First-principles data

crystal & symmetry & method & result & observed \\
\hline
C15 Ir$_2$Gd & - & r2SCAN0 & volume 17.8 Å³/atom & volume = 17.93 Å³/atom (diffraction) \\
SiS$_2$(110) covered by SiO$_2$(001) [I$\bar{4}$2d] & - & r2SCAN+rVV10 & shortest distance across 1.61 Å & - \\
RhLiK$_2$F$_6$ & Fm$\bar{3}$m, #225 & HSE06 & formation energy -2.61 eV/atom & - \\
AgY$_2$Se & Cmcm, #63 & r2SCAN & states at the Fermi level per eV per atom of its element (Y 4d) 0.75; states at the Fermi level per eV per atom of its element (Ag 4d) 0.051; states at the Fermi level per eV per atom of its element (Se 4p) 0.065 & - \\